Calculated properties

Compound; Space group; System; experiment; Theory; Remark; Result
Bi3ScO6; R-3; electrons; -; HSE06 + SOC; -; "Seebeck coefficient at 900 K (doping 1e+18 per cm³) -724 μV/K; Seebeck coefficient at 900 K (doping 1e+19 per cm³) -525 μV/K; Seebeck coefficient at 900 K (doping 1e+20 per cm³) -328 μV/K; Seebeck coefficient at 900 K (doping 1e+21 per cm³) -141 μV/K"
PtCoO2; R-3m; +2.4% biaxial strain in the (0001) plane; -; vdW-DF-C09; -; lowest optical phonon at the zone centre (negative if imaginary) 153.4 cm⁻¹
P4/ncc Sr3SiO5(110)/Pnma YScO3(110) junction; -; -; -; r²SCAN+rVV10; -; "work of separation 1.62 J/m²; shortest distance across 2.04 Å; interface dipole -1.34 eV"
NaRa4Bi3O12; Im-3m; -; -; r2SCAN meta-GGA; -; energy of formation -1.95 eV/atom
Pd1 Sm1 Sn1; Pnma, #62; -; -; r2SCAN meta-GGA; -; bulk modulus 95 GPa
Ag2 Ni4 Si7; C2/m, #12; -; -; r2SCAN meta-GGA; -; "elastic constant (C11) 238 GPa; elastic constant (C12) 82.5 GPa; elastic constant (C13) 101 GPa; elastic constant (C22) 302 GPa; elastic constant (C23) 103 GPa; elastic constant (C33) 278 GPa"
L12 MnPt3; Pm-3m, #221; -; ordered moment = 3.6 μB (for Mn, 77 K, neutron diffraction with magnetization); DFT (PBEsol); -; "elastic constant C12 201.0 GPa; elastic constant C44 130.5 GPa; largest spin moment on one atom 3.683 μB; Poisson's ratio (Hill average) 0.317; longitudinal speed of sound in a polycrystal 4.617 km/s; transverse speed of sound in a polycrystal 2.389 km/s"
Ca2 Mn1 O6 Sb1; P2_1/m, #11; -; -; r²SCAN+U and HSE06; -; "strongest infrared line 625 cm-1; strongest infrared line's intensity 1098 km/mol; total infrared intensity 8499 km/mol; highest polar longitudinal frequency 766 cm-1"
NbCr2 on Si(111); -; -; -; r2SCAN meta-GGA; -; interface energy 0.21 J/m²
amorphous Hf16.67O66.67Si16.67; -; Ge_{Si} center, mean over sites; -; HSE06 hybrid DFT; "this method missed its lab check; a learned potential made the glass; often inside a band"; "vertical level above valence band (charge -1 to -2) 5.71 eV; vertical level below conduction band (charge -1 to -2) 0.23 eV"
F6 O6 Sb4 Zn3; I-43m, #217; -; -; r2SCAN meta-GGA; -; "field gradient Vzz (Zn) -2.38 ×10²¹ V/m²; field gradient's asymmetry (Zn) 0.00; quadrupole coupling size (Zn) 7.02 MHz; highest NQR line (Zn) 2.11 MHz; field gradient Vzz (Sb) -38.6 ×10²¹ V/m²; field gradient's asymmetry (Sb) 0.00"
Ca1 Mg1 Pb1; Pnma, #62; -; -; r2SCAN meta-GGA; -; net moment 0.00 μB/atom
C9H24CoNP2S; P-1; -; -; r²SCAN+rVV10; -; "mean Bader basin volume (N) 15.7 Å³; mean Bader basin volume (H) 6.7 Å³; mean Bader basin volume (Co) 9.1 Å³; mean Bader basin volume (C) 11.5 Å³; mean Bader basin volume (P) 9.4 Å³; mean Bader basin volume (S) 26.9 Å³"
Hf2 N4 Ru1 Zr1; P-6m2, #187; -; -; TM; -; energy of formation -1.06 eV/atom
C16H10HgN4O2; P-1, #2; at 2 GPa; C16H10HgN4O2 (P-1): a = 4.555, b = 7.537, c = 10.635 Å (single crystal, 85 K, single-crystal X-ray diffraction, on the paper's own axes); r²SCAN+D3(BJ); -; "lattice constant a 4.514 Å; lattice constant b 6.918 Å; lattice constant c 10.67 Å; density 2.662 g/cm³; mean distance to the nearest neighbour 1.195 Å; shortest distance from Hg to its first shell of neighbours 2.044 Å"
GdCd3; P63/mmc; -; -; r2SCAN meta-GGA; -; net moment 0.00 μB/atom
Pnma YScO3(100) grown on F-43m GaN(110); -; -; -; r²SCAN+rVV10 with HSE06 band edges; -; "valence offset (film less substrate) -1.53 eV; conduction offset (film less substrate) 1.77 eV"
RbZnGaBr6; P312; -; -; HSE06 hybrid DFT; -; volume 33.9 Å³/atom
HfTiSi; Pnma; (010) surface, 3.6 Å film; -; DFT (PBEsol); -; work function 3.56 eV
Cu1 In1 S1 Te1; I2_12_12_1, #24; -; -; r²SCAN + SOC; The undoped crystal's own electrons and holes change the coefficient by 10 μV/K or more up to 10¹⁸ per cm³ at 300 K, up to 10¹⁹ at 600 K and up to 10²⁰ at 900 K, and the second set's often at heavier doping and lower temperature too. Those values, of which some even have their sign reversed, hang on the gap, and on giving electrons and holes the same relaxation time. r2SCAN usually makes a gap too narrow. HSE06 gives these bands a gap of 0.71 eV; "undoped Seebeck coefficient (c, 300 K) -231 μV/K; undoped Seebeck coefficient (c, 600 K) -131 μV/K; undoped Seebeck coefficient (c, 900 K) -104 μV/K"
TiVSe4; P2/m; -; -; r²SCAN+rVV10; -; net moment 0.20 μB/atom
Ag1 Cr1 Se3 Sr1; P2_1/m, #11; -; -; r2SCAN meta-GGA; -; "other spins edge below the valence band top 0.05 eV; other spins edge above the conduction band bottom 0.57 eV"
amorphous Si0.41B0.23C0.25H0.11 (density 2.275 g/cm³); -; -; -; r²SCAN+rVV10; a learned potential made the glass; pressure -4.7 GPa
SnGeO4; Cmmm; -; -; evGW@r²SCAN; -; calculated smallest direct gap 3.719 eV
Hf5 Si3; P6_3/mcm, #193; Fe_{Si} center, 1 in 12; -; DFT (PBEsol); -; "density of states within about 0.4 eV of the Fermi level 0.601 states/eV per atom; spin polarisation near the Fermi level -0.58 %; net spin moment of the cell 0.621 μB; largest spin moment on one atom 0.624 μB"
Ba4 In1 P4 Tl3; Cm, #8; -; -; r2SCAN meta-GGA; -; lowest optical phonon at the zone centre (negative if imaginary) 44.38 cm⁻¹
Cs4IrO4; C2/m; (010) surface, 10.0 Å film; -; HSE06 hybrid DFT; doubtful; calculated band gap 1.78 eV
GaTaO4; C2/m; holes; -; r²SCAN + SOC; The holes are so heavy that they may hop rather than move in bands, which the calculation assumes; "highest power factor over relaxation time (300 K) 11 ×10¹⁰ W/(m K² s); highest power factor over relaxation time (600 K) 11 ×10¹⁰ W/(m K² s); highest power factor over relaxation time (900 K) 12 ×10¹⁰ W/(m K² s)"
Bi2 Ca4 O1; I4/mmm, #139; +4.5% shear strain between [100] and [001]; -; DFT (PBEsol); doubtful: two programs disagree under PBEsol; "mean electronic relative permittivity 10.70; long-wavelength refractive index (mean over directions) 3.271"
Fe1 Ni4 Zn5; P4/mmm, #123; -; -; r2SCAN meta-GGA; -; "nearest neighbours (Ni–Zn) 2.48 Å; nearest neighbours (Fe–Zn) 2.62 Å"
Se2 Sr1 Y1; R-3m, #166; -; -; r²SCAN+rVV10; -; "shear modulus 40.6 GPa; Young's modulus 101 GPa; Poisson ratio 0.24; density 5.26 g/cm³; hydrostatic bulk modulus 65.1 GPa; universal anisotropy index 1.4"
Br2 Cl1 In1; C2, #5; -; -; r²SCAN+rVV10; -; "hole density of states mass 2.4 m_e; effective density of valence states at 300 K 9.4e+19 per cm³; distance to the next valence band 0.05 eV"